Computed values

orthorhombic BiN₂F₅ (Immm, No. 71) ((100) biaxial strain, ε∥ = +3%, ε⊥ = 0) was studied in r²SCAN+D3(BJ), where its calculated Eg equals 2.93 eV. Within optB86b-vdW, TiFe (Pm-3m) is found to have a polycrystalline shear modulus G of 101 GPa, an isotropic Young's modulus of 259 GPa, an orientation-averaged Poisson's ratio of 0.287, a single-crystal elastic constant C11 of 403 GPa, a single-crystal elastic constant C12 of 103 GPa and a single-crystal elastic constant C13 of 103 GPa. Experimentally, it has a C11 of 310 GPa (B2 (CsCl type), ultrasonic resonance and velocity) and a C12 of 86 GPa (B2 (CsCl type), ultrasonic resonance and velocity). Within r2SCAN, tetragonal CrAg (P4/nmm, No. 129) is found to have a V/N of 15.2 Å3/atom. Within r2SCAN, monoclinic In₂Ti₂O₇ (C2/m, No. 12) (temperature: 600 K) is found to have a median mean free path (MFP) of heat-conducting phonons of 20 nm, a median phonon group velocity (heat-carrying modes) of 2.9 km/s and a median heat-carrier lifetime of 5.8 ps. InGa3P3Sb (P3m1) was studied in SOGGA, where its calculated Eg equals 0.00 eV. Ge2ON2 (Cmc21) was studied in r2SCAN, where its rate of change of the top mode's frequency with pressure equals 2.5 cm-1/GPa, its Grüneisen parameter of the highest-frequency mode equals 0.23, its minimum mode Grüneisen parameter for frequencies at or above 50 cm-1 equals -0.3 and its bulk modulus equals 85 GPa. a-B₇Ti₁₆Zr₇₇ was studied in r2SCAN (remark: a learned potential made the glass; some cells are partly ordered; this method failed its lab check), where its thermal conductivity (electronic + lattice) at room temperature equals 5.27 W/m-K, its electronic thermal conductivity at room temperature equals 4.69 W/m-K and its κL(300 K) equals 0.59 W/m-K. Within r2SCAN, tetragonal ZrTa₂Mn₃ (P4/mmm, No. 123) is found to have a V/N of 14.7 Å3/atom. Within PET-OMat-S (machine-learned potential), Ca4TaNbAs6 (C2) is found to have a frequency of the lowest Γ-point optical mode (negative values denote imaginary frequencies) of 54.54 cm⁻¹. Within r²SCAN+rVV10, trigonal AgScTe₂ (P3̄m1, No. 164) (temperature: 300 K) is found to have a κL along a in a single 100 nm grain of 0.91 W/m-K, a lattice thermal conductivity κL of an individual 100 nm crystallite along the b axis of 0.91 W/m-K and a κL along c in a single 100 nm grain of 0.64 W/m-K. Within r²SCAN+rVV10, La6Os2PtBr3 (C2/m) is found to have a mean imaginary part of the interband dielectric function from 800 to 2500 nm of 12. hexagonal Mn₂BiTe (P6̄m2, No. 187) was studied in r2SCAN, where its abs(m_spin) on Mn (SOC) equals 4.28 Bohr magnetons and its abs(m_spin) on Bi (SOC) equals 0.17 Bohr magnetons. tetragonal ordered Sr₀.₅Ca₀.₅S (P4/nmm, No. 129) (temperature: 300 K) was studied in r²SCAN+rVV10, where its κL along a in a single 100 nm grain equals 7.2 W/m-K, its lattice thermal conductivity κL of an individual 100 nm crystallite along the b axis equals 7.2 W/m-K and its κL along c in a single 100 nm grain equals 3.6 W/m-K. Within r2SCAN, cubic MnFeAl₂ (Fm3̄m, No. 225) is found to have a calculated Eg of 0.00 eV. Within r²SCAN + spin-orbit coupling, orthorhombic K₂MgPb (Cmcm, No. 63) is found to have a r2SCAN-calculated gap including spin-orbit effects of 0.11 eV. Within r²SCAN + spin-orbit coupling, cubic NbFeRuAl (F4̄3m, No. 216) is found to have a ΔSO of 0.035 eV, a spin-orbit-induced spin splitting in the valence band of 0.00 meV and a spin-orbit-induced spin splitting in the conduction band of 0.00 meV. rhombohedral Y₆NbO₁₂ (R3̄, No. 148) was studied in rMS-RPBEl, where its calculated Eg equals 0.00 eV. Within r2SCAN, rhombohedral Ca₂Ag₁₇ (R3̄m, No. 166) is found to have an optical dielectric constant (real part, 633 nm) of -17 and an imaginary relative permittivity (2nk) at 633 nm of 3.8. triclinic Ca₄CrTiV₂O₁₂ (P1̄, No. 2) was studied in r²SCAN+U, where its shear modulus of elasticity equals 108 GPa and its elastic modulus (E) equals 271 GPa. Within r²SCAN with HSE06 band edges, a Sr vacancy (V_Sr) in cubic double perovskite strontium aluminum niobate (remark: further charges may be stable) is found to have a PL FWHM (300 K, electron capture, initial charge -1) of 0.71 eV. Within LDA, tetragonal Mn₂IrNi₃Ga₂ (P4̄m2, No. 115) is found to have an E_f of -0.24 eV per atom. Within r²SCAN+rVV10, Sr2MgSb2 (Cmc21) is found to have an rms displacement of Sr along the a axis at 298 K of 0.108 Å, an rms displacement of Sr along the b axis at 298 K of 0.122 Å, a root mean square atomic displacement (Sr, ∥ c, 298 K) of 0.136 Å, an rms displacement of Mg along the a axis at 298 K of 0.103 Å, an rms displacement of Mg along the b axis at 298 K of 0.116 Å and a root mean square atomic displacement (Mg, ∥ c, 298 K) of 0.129 Å. substitutional Mn on the Al, Ga or In site at the In₀.₅Al₀.₅P/In₀.₅Ga₀.₅P(001) heterointerface (areal density 1.55 × 10¹⁴ cm⁻²) was studied in HSE06, where its interfacial segregation energy relative to bulk In₀.₅Ga₀.₅P equals 0.01 eV, its interfacial segregation energy relative to bulk In₀.₅Al₀.₅P equals -0.08 eV and its impurity transfer energy from bulk In₀.₅Ga₀.₅P to bulk In₀.₅Al₀.₅P equals 0.09 eV. PtSi on Si(110), with segregated B was studied in r2SCAN, where its interfacial energy equals 0.93 J/m².